{"compound": "NaAgCdS2", "space_group": "P3m1", "method": "HSE06 hybrid DFT", "calculated band gap [eV]": 0.94}
{"compound": "RhI3", "space_group": "P-1", "method": "HSE06 hybrid DFT", "calculated band gap [eV]": 1.28, "experiment": "RhI3 (C2/m): optical gap 1.2 eV (powder)"}
{"compound": "LaBN₂", "space_group": "Cmc2₁", "method": "DD-r2SCANH with spin-orbit coupling", "calculated band gap [eV]": 3.46}
{"compound": "layered hexagonal MgMoN₂", "method": "HSE06@PBE", "calculated band gap [eV]": 1.34}
{"compound": "YScS₃", "space_group": "Fddd", "method": "HSE06 hybrid DFT", "calculated band gap [eV]": 2.40}
{"compound": "Cs₂MoO₄ (cesium molybdate)", "space_group": "Pnma", "method": "r2SCAN meta-GGA", "calculated band gap [eV]": 4.97}
{"compound": "Cu₂ZrCl₆", "space_group": "C2", "method": "HSE06 hybrid DFT", "calculated band gap [eV]": 3.11}
{"compound": "PbGe4Si7", "space_group": "Cm", "method": "r2SCAN meta-GGA", "calculated band gap [eV]": 0.00}
{"compound": "YPt₂GaGe", "space_group": "Cmme", "system": "spin-unpolarized", "method": "r2SCAN meta-GGA", "calculated band gap [eV]": 0.00}
{"compound": "Al₃BN₂P₂", "space_group": "P4̄m2", "method": "HSE06 hybrid DFT", "calculated band gap [eV]": 1.13}
{"compound": "CdAs₂ (cadmium diarsenide)", "space_group": "I4₁22", "method": "HSE06 with spin-orbit coupling", "calculated band gap [eV]": 0.92, "experiment": "band gap 1.0 eV (298 K)"}
{"compound": "ordered CrI₀.₅Br₀.₅Cl", "space_group": "Pm", "method": "r2SCAN+rVV10", "calculated band gap [eV]": 0.91}
{"compound": "MgAl₂Se₄", "space_group": "R3̄m", "method": "r2SCAN+rVV10", "calculated band gap [eV]": 1.70}
{"compound": "NaNO2", "space_group": "Imm2", "method": "GLLB-SC", "calculated band gap [eV]": 4.48, "experiment": "optical gap 3.14 eV (293 K)"}
{"compound": "BeZnSeTe", "space_group": "R3m", "system": "-2% biaxial strain in the (0001) plane", "method": "HSE06@PBE", "calculated band gap [eV]": 2.40}
{"compound": "LuAlO₃ (LuAP)", "space_group": "P6₃/mmc", "method": "HSE06 hybrid DFT", "calculated band gap [eV]": 5.30}
{"compound": "Al2PSb", "space_group": "P-4m2", "method": "GW (G0W0@PBEsol)", "calculated band gap [eV]": 1.17}
{"compound": "ScAl3N4", "space_group": "P-43m", "system": "on the lattice of GaAl3N4", "method": "GW (G0W0@PBE)", "calculated band gap [eV]": 4.42}
{"compound": "AuPS₄", "space_group": "I4̄", "method": "HSE06 hybrid DFT", "calculated band gap [eV]": 0.87}
{"compound": "HgIn2Se2", "space_group": "P-6m2", "method": "HSE06 hybrid DFT", "calculated band gap [eV]": 1.28}
{"compound": "spinel MgRh₂O₄", "system": "spin-unpolarized", "method": "DFT (PBE)", "calculated band gap [eV]": 1.09}
{"compound": "CdI₂ (cadmium iodide)", "system": "ultrathin sheet, two monolayers stacked with a 180° twist, iodine above deeper-lying iodine", "method": "HSE06@PBE", "calculated band gap [eV]": 3.15}
{"compound": "zinc blende aluminum phosphide", "system": "[001], [110] shear strain component = +0.75%", "method": "r2SCAN meta-GGA", "calculated band gap [eV]": 1.91, "experiment": "unstrained AlP (F-43m): band gap 2.5 eV (300 K)"}
{"compound": "antifluorite lithium selenide", "method": "HSEsol", "calculated band gap [eV]": 3.73}